Table 6. First ionization energy of some elements
Element	IE (eV)
niobium	6.76
molybdenum	7.09
technetium	7.12
ruthenium	7.36
rhodium	7.46
palladium	8.34
silver	7.58
cadmium	8.99
indium	5.79
tin	7.34